Compound, Symmetry, System, experimental value, Theory, Remark, Result
monoclinic Ga₄GeO₈(001)/orthorhombic Zn₂SnO₄(001) [spinel (100)] heterojunction, -, -, -, r2SCAN+rVV10 with HSE06 band edges, -, valence offset (film less substrate) -0.46 eV; conduction offset (film less substrate) 0.97 eV
orthorhombic barium indate, -, "gap: own, wavelength: 589, thickness: 500", -, "r2SCAN with independent particles and r2SCANh's gap, at 589 nm", -, "refractive index at 589 nm, if that lies below the direct gap 2.06; birefringence at 589 nm, if that lies below the direct gap 0.095"
NaMo₂(PO₄)₃, "C2, no. 5", -, -, HSE06, -, electronic permittivity 3.30; refractive index 1.82; birefringence 0.059; reflectance below the gap 0.084; electronic polarisability 25.0 Å³ per formula unit
ScTe2, Immm, -, -, r2SCAN+rVV10, -, plasma frequency 4.02 eV; rms Fermi velocity 7.57 ×10⁵ m/s; resistivity times mean free path 26.9 ×10⁻¹⁶ Ω m²; lowest plasma frequency 1.00 eV; highest plasma frequency 6.40 eV; resistivity times mean free path along best axis 12.5 ×10⁻¹⁶ Ω m²
Fe₈Al₃, "R3̄m, no. 166", -, -, r2SCAN, elastically unstable, elastic constant (C11) 246 GPa; elastic constant (C12) 136 GPa; elastic constant (C13) 61.7 GPa; elastic constant (C33) 319 GPa; elastic constant (C44) 35.1 GPa; elastic constant (C14) -67.6 GPa
LuSnSbTe4, R3m, -, -, optPBE-vdW, -, mean electron mass 0.21 m_e
Ta2W4Mo, R-3m, -, -, HSE06, doubtful: it includes the strain energy of another functional's geometry, energy of formation -0.13 eV/atom
ScHf₄S₈, "R3̄m, no. 166", -, -, r2SCAN, -, volume 20.8 Å³/atom
AgCu₄AuSn₂, "Pmm2, no. 25", -, -, PET-OMat-S (machine-learned potential), -, lowest optical phonon at the zone centre (negative if imaginary) 48.44 cm⁻¹
PtSO4, P42/m, -, -, r2SCAN, -, mean Bader basin volume (Pt) 22.4 Å³; mean Bader basin volume (S) 3.5 Å³; mean Bader basin volume (O) 14.1 Å³
InAlF4, I4/mcm, -, -, r2SCAN, -, electron density of states mass 1.3 m_e; effective density of conduction states at 300 K 3.8e+19 per cm³; distance to the next conduction band 0.00 eV; hole mass 5.1 m_e; hole density of states mass 6.7 m_e; effective density of valence states at 300 K 4.4e+20 per cm³
MgO(001) (rock salt type)/Y(0001) interface, -, -, -, r2SCAN+rVV10 with HSE06 band edges, -, electron barrier 2.02 eV
wurtzite boron phosphide, "P6₃mc, no. 186", "Si_P, growth conditions most conducive to defect formation", -, r2SCAN with HSE06 band edges, -, formation energy with Fermi level in mid gap 0.65 eV
amorphous SrTiO3, -, interstitial Cu, -, HSE06, this method missed its lab check; a learned potential made the glass, standard deviation over sites of the vertical level above valence band (charge +3 to +2) 0.23 eV; standard deviation over sites of the vertical level above valence band (charge +2 to +1) 0.55 eV; standard deviation over sites of the vertical level above valence band (charge +1 to +2) 0.34 eV
CsRbSnS₃, "C2/m, no. 12", -, -, r2SCAN + SOC, -, r2SCAN gap with the coupling 2.85 eV
ZrGeO4, C2/m, -, -, HSE06, -, mean distance from the Zr site to its 6 nearest neighbours 2.101 Å
CsTmZnSe₃, "Cmcm, no. 63", T = 300 K, -, r2SCAN+rVV10, -, frequency below which heat is carried in 100 nm grains (50%) 46 cm-1; frequency below which heat is carried in 100 nm grains (90%) 135 cm-1
WNiP, "P31m, no. 157", "C_P (3-fold site), 1/9 substitution", -, PBEsol, -, substitution energy 2.61 eV
Sc₂FeZn₆, "C2/m, no. 12", -, -, r2SCAN, -, field gradient Vzz (Sc) 2.01 ×10²¹ V/m²; field gradient's asymmetry (Sc) 0.31; quadrupole coupling size (Sc) 10.7 MHz; highest NQR line (Sc) 2.27 MHz; field gradient Vzz (Fe) -3.14 ×10²¹ V/m²; field gradient's asymmetry (Fe) 0.16
CuAuIn, "Imma, no. 74", -, -, r2SCAN, -, states at the Fermi level per eV per atom of its element (Cu 3d) 0.091; states at the Fermi level per eV per atom of its element (Au 5d) 0.096; states at the Fermi level per eV per atom of its element (In 5s) 0.13; states at the Fermi level per eV per atom of its element (In 5p) 0.36
zircon-type scandium phosphate, "I4₁/amd, no. 141", -, volume = 10.50 Å³/atom (diffraction), r2SCAN, -, volume 10.5 Å³/atom
CdHgSe2, R-3m, -, -, r2SCAN+SOC, -, calculated band gap 0.00 eV
C₁₈H₁₄Cl₄N₂O₆, "P1̄, no. 2", -, -, r2SCAN+rVV10, -, energy above hull 252 meV/atom; cohesive energy 4.97 eV/atom; density 1.74 g/cm³
La₃SnN₂, "C2/m, no. 12", -, -, HSE06, -, density 5.87 g/cm³; energy above competing phases 141 meV/atom
LaSc₂Ga₆, "P6/mmm, no. 191", -, -, r2SCAN, -, interband ε2 (0.5 eV) 18; interband ε2 (0.75 eV) 13; interband ε2 (1 eV) 13; interband ε2 (1.25 eV) 17; interband ε2 (1.5 eV) 22; interband ε2 (2 eV) 20
TiWO₅, "Cm, no. 8", -, -, HSE06, -, calculated band gap 2.77 eV
AgCuSb2Se4, P21/m, -, -, r2SCAN, -, energy of formation -0.23 eV/atom
nickel disulfide, "Pnnm, no. 58", -, -, r2SCAN, -, mean electron mass 2.10 m_e
orthorhombic Mg₂PN₃(100)/trigonal CaCd₂Sb₂(101̄1) heterojunction, -, -, -, r2SCAN+rVV10 with HSE06 band edges, -, valence offset (film less substrate) -1.63 eV; conduction offset (film less substrate) 2.94 eV
CrNpCl6, C2/m, -, -, r2SCAN+U+rVV10, -, "band centre from the valence band top (filled shells, Cl 3p) -3.73 eV"
langasite-type Ba₃Ga₂Ge₄O₁₄, -, holes, -, r2SCAN + SOC, "The holes are so heavy that they may hop rather than move in bands, which the calculation assumes", Seebeck coefficient at 600 K (doping 1e+18 per cm³) 809 μV/K; Seebeck coefficient at 600 K (doping 1e+19 per cm³) 611 μV/K; Seebeck coefficient at 600 K (doping 1e+20 per cm³) 412 μV/K; Seebeck coefficient at 600 K (doping 1e+21 per cm³) 215 μV/K
RhPtSb₄, "P2₁/c, no. 14", -, -, r2SCAN, -, permittivity at 633 nm (ε1) 16; permittivity at 633 nm (ε2) 28